Experimental results

Experiments find that TiIr3 (Pm-3m, 4 atoms per cell, diffraction) has a volume of the unit cell of 57.42 Å³.
Experiments find that H12C6SN2O5 (P-1, 52 atoms per cell, 100 K, diffraction) has a volume of the unit cell of 446.1 Å³.
Experiments find that Y3Al5O12 (Ia-3d, Z = 8, 293 K, diffraction) has a volume of the unit cell of 1728 Å³.
Experiments find that Sm3RuO7 (Cmcm, Z = 4, 220 K, diffraction) has a volume of the unit cell of 584.7 Å³.